Calculated properties

| formula | space group | system | theory | remark | result | experimental value |
|---|---|---|---|---|---|---|
| Li6BaCa3P2N8 (10-10) surface | P-3m1 | - | r²SCAN | perhaps lowered by a distortion | surface energy σ 0.9 J m⁻² | - |
| barium chlorapatite (Ba5(PO4)3Cl) | - | - | r²SCAN | - | energy above the convex hull 0.0 meV atom⁻¹; E_coh per atom 5.81 eV atom⁻¹; ρ_calc 4.75 g/cc | density = 4.83 g/cm³ (alforsite, apatite type) |
| HfTi2SiO8 | Cmm2 | - | GGA-PBEsol | - | wavenumber of the lowest-lying optical phonon at the Brillouin zone centre (negative if imaginary) -151.4 1/cm; mean high-frequency relative permittivity 6.127; directionally averaged long-wavelength refractive index 2.475 | - |
| Sr2YAlCr2O7 | Ima2 | - | r2SCAN+U shifted to the HSE06 gap | - | energy at which direct absorption first reaches 1 per micrometre 3.13 eV; calculated onset energy in excess of the band gap Eg 0.00 eV; energy at which direct absorption first reaches 10 per micrometre 3.39 eV; optical absorption coefficient for vertical transitions at a wavelength of 589 nm 0.00 per μm; ideal solar cell efficiency for a 0.5 μm thick absorber with direct absorption only 3.2 % | - |
| VGa | P4/mmm | - | r2SCAN + SOC | - | magnetocrystalline anisotropy energy per unit volume 0.57 MJ/m³; magnetic anisotropy ΔE 0.10 meV per magnetic atom | - |
| alpha-BeO | - | - | GGA-PBEsol | doubtful: two programs disagree under PBEsol | average linear CTE at 300 K 4.342 ppm/°C; mean Gruneisen parameter ⟨γ⟩ (300 K) 0.910 | linear thermal expansion coefficient = 5.65 10⁻⁶/K (295 K, compiled room-temperature measurements), Grüneisen parameter = 1.19 (298 K) |
| half-Heusler FeTiTe | - | - | r²SCAN | signs depend on the cell's orientation | linear electrooptic coefficient r41 (electronic only) 0.43 pm/V | - |
| MgTi6S12 | C2/m | - | r²SCAN | - | worst-axis resistivity scaling figure of merit ρ0 × λ 144 ×10⁻¹⁶ Ω m² | - |
| CrMnP | Pnma | - | r²SCAN | - | distance between the nearest manganese and phosphorus atoms 2.23 Å; distance between the nearest chromium and phosphorus atoms 2.49 Å | - |
| SrAl2Si2 (10-10) surface | P-3m1 | AlSi termination above AlSi | r²SCAN | - | electron work function 5.2 eV | - |
| KAtBr4 | I4/mcm | - | r2SCAN+rVV10 | - | distance between the nearest astatine and bromine atoms 2.75 Å; distance between the nearest potassium and bromine atoms 3.32 Å | - |
| CoAu2AgIn | P3m1 | - | GGA-PBEsol | - | K0 120 GPa | - |